First-principles data

the Bethe-Salpeter equation (on r2SCAN's bands) gives Na2H(OH) (P21/m) a binding energy of the lowest singlet exciton by the Bethe-Salpeter equation of 1.193 eV, a height of the first bright exciton above the lowest singlet of 0.000 meV, a total oscillator strength of the first bright exciton of 5.81 per nm³, a best-polarised oscillator strength of the first bright exciton of 17.4 per nm³ and a height of the lowest singlet exciton above the lowest triplet of 504.1 meV.

DFT-r2SCAN predicts that RhNiTi2 intermetallic (P4/mmm) has a density of states within about 0.2 eV of the Fermi level of 1.049 states/eV per atom and a mean Fermi velocity of 2.825 10⁵ m/s.

DFT-r2SCAN gives CrVO4 (Cmmm) a largest atomic moment of 2.08 μB, a magnetisation of 0.61 T and a size of the spin polarisation at Fermi level of 100 %. When CrVO4 (Cmcm) is measured, the ordered moment is 2.1 μB (powder, for Cr, 4.2 K, low-resolution neutron diffraction).

DFT-r2SCAN gives hcp elemental cadmium (P63/mmc) (-1.5% biaxial strain in the (10-10) plane) a mean Fermi velocity of 13.67 10⁵ m/s, a Drude plasma energy (mean over directions) of 7.974 eV, a resistivity times mean free path, ρλ (mean over directions) of 12.12 10⁻¹⁶ Ω m² and a mean in-plane stress, positive in tension of -1.671 GPa.